Q: What does r2SCAN give for Ba₃Lu₂O₇ (space group I4/mmm, no. 139)?
A: The calculated E_gap is 0.00 eV.

Task: estimate the HSE06 result for RbMgPuTe3 (space group P21/m).
Answer: calculated E_gap 1.83 eV

Task: estimate the HSE06 result for B₇Br₃Cl₃CoMnMo₄N₇NiS₇Se (space group P3, no. 143).
Answer: calculated E_gap 1.11 eV

Task: estimate the r2SCAN+rVV10 result for As₂SSn₆Te₃ (space group C2/m, no. 12).
Answer: calculated E_gap 0.00 eV

Q: What does HSE06 give for ZnTiO3 (space group R-3c)?
A: The calculated E_gap is 4.01 eV.
Experiment gives ZnTiO3 (R-3) a band gap of 3.1 eV.

Task: estimate the r2SCAN result for Sr2Pd3Sn4 (space group Fmmm).
Answer: calculated E_gap 0.00 eV

Task: estimate the M06-2X result for HgMg₂S₂Te₂Zn (space group Fmm2, no. 42).
Answer: calculated E_gap 3.92 eV

Q: What does mBJ give for AlAs₂Ga₃P₂ (space group Cmm2, no. 35)?
A: The calculated E_gap is 2.02 eV.

Q: What does r2SCAN+rVV10 give for C13H10N2O8 (space group P-1)?
A: The calculated E_gap is 3.04 eV.

Task: estimate the r2SCAN result for Co₂TeY₅ (space group I4/mcm, no. 140).
Answer: calculated E_gap 0.00 eV

Q: What does r2SCAN give for BaDy₄O₈Sr (space group Pmc2₁, no. 26) (remark: 4f levels left out)?
A: The calculated E_gap is 3.93 eV.

Q: What does r2SCAN+rVV10 give for Ca2MgSn3Te6 (space group C2/m)?
A: The calculated E_gap is 0.64 eV.

Task: estimate the HSE06 result for BaO₃Zn₂ (space group Immm, no. 71).
Answer: calculated E_gap 3.16 eV

Task: estimate the r2SCAN+D4 result for AlGa₃PSb₃ (space group R3m, no. 160).
Answer: calculated E_gap 0.00 eV

Q: What does PBEsol give for Cu₃Ni₂Pt (space group P3m1, no. 156)?
A: The calculated E_gap is 0.00 eV.

Task: estimate the r2SCAN+U result for NaPb2VF8 (space group P-1).
Answer: calculated E_gap 1.92 eV

Q: What does HSE06 give for Cs₃F₈Ta (space group P6₃mc, no. 186)?
A: The calculated E_gap is 6.20 eV.

Q: What does r2SCAN+D3(BJ)-ATM give for Ba2Y2O5 (space group C2/m) (-4.5% uniaxial strain along [100], other dimensions held)?
A: The calculated E_gap is 3.19 eV.

Task: estimate the HSE06 result for Si5Ge6C (space group P3m1) (+1.5% uniaxial strain along [0001], other dimensions held).
Answer: calculated E_gap 0.00 eV

Q: What does r2SCAN give for Ag₂NbZr₃ (space group P4/mmm, no. 123) (with the lattice vectors of Zr₃NbPd₂)?
A: The calculated E_gap is 0.00 eV.

Q: What does PBEsol give for HgMn4S2Te3 (space group R3m) (remark: not the ground state)?
A: The calculated E_gap is 0.00 eV.

Task: estimate the TASK result for Cd2Hg2ZnS5 (space group I-4m2).
Answer: calculated E_gap 1.66 eV

Task: estimate the HSE06 result for BaEuMgAs2 (space group Cmc21).
Answer: calculated E_gap 0.59 eV

Q: What does r2SCAN give for orthorhombic copper metagermanate (space group Pmma, no. 51)?
A: The calculated E_gap is 1.72 eV.
Experiment gives it an optical gap of 3.5 eV (roughly, at an unstated temperature, from the absorption edge).